Simulation summary

1. orthorhombic Be4 Os6 Si5 (space group Fmmm): r2SCAN energy of formation -0.41 eV per atom
2. CsCl-type rhodium aluminide: PBEsol energy of formation -1.09 eV per atom [expt.: formation enthalpy -212.7 kJ/mol (powder, direct synthesis calorimetry)]
3. RbGeBr3 (space group Ama2): r2SCAN+rVV10 energy of formation -1.18 eV per atom
4. FeCrF6 (space group P21/c): r2SCAN+U energy of formation -2.83 eV per atom
5. greenockite (cadmium monosulfide): PBEsol energy of formation -0.65 eV per atom [expt.: formation enthalpy -144 kJ/mol (298 K)]
6. hexagonal Al1 Ba1 Fe1 O4 (space group P6$_3$): r2SCAN+U energy of formation -2.74 eV per atom
7. zircon-type LuPO4 (space group I41/amd): WC (remark: doubtful: it includes the strain energy of another functional's geometry) energy of formation -3.03 eV per atom [expt.: formation enthalpy -1956 kJ/mol, or -3.378 eV/atom (powder, 298.15 K, oxide-melt solution calorimetry)]
8. rhombohedral boron monosulfide (space group R$\bar{3}$m): r2SCAN+rVV10 energy of formation -0.48 eV per atom
9. SrFe2O4 (space group P21/c): r2SCAN+U energy of formation -2.16 eV per atom
10. cubic Li1 Mg1 Pt1 Sb1 (space group F$\bar{4}$3m): r2SCAN energy of formation -0.47 eV per atom
11. ThCr2Si2-type LaIr$_2$Si$_2$: PBEsol energy of formation -1.08 eV per atom
12. tetragonal sodium acid fluoride (space group I4/mcm): r2SCAN energy of formation -2.37 eV per atom [expt.: NaHF2 (R-3m): formation enthalpy -920.27 kJ/mol (298 K)]
13. cristobalite-like boron orthophosphate: PBE0 energy of formation -2.42 eV per atom
14. KSi3AsSe5 (space group Cm): r2SCAN energy of formation -0.53 eV per atom
15. monoclinic Nb1 Se6 Ta1 (space group P2$_1$/m): r2SCAN+rVV10 energy of formation -0.78 eV per atom
16. orthorhombic Ca1 Cr1 Fe1 O4 (space group Imma): PBE energy of formation -1.96 eV per atom
17. ZrNiGe half-Heusler: r2SCAN energy of formation -0.85 eV per atom
18. YSeS (space group P4/nmm): r2SCAN energy of formation -1.88 eV per atom
19. Li2BaHfSi2O8 (space group P312): HSE06 energy of formation -2.82 eV per atom
20. NaSr3TaAs4 (space group C2): PBE energy of formation -0.86 eV per atom
21. monoclinic Os4 V5 W7 (space group P2): PBE energy of formation -0.16 eV per atom
22. NaZnP (space group P4/nmm): r2SCAN energy of formation -0.53 eV per atom
23. RaPbF6 (space group R-3): r2SCAN energy of formation -2.95 eV per atom
24. tetragonal In8 Lu2 Rh1 (space group P4/mmm): r2SCAN energy of formation -0.46 eV per atom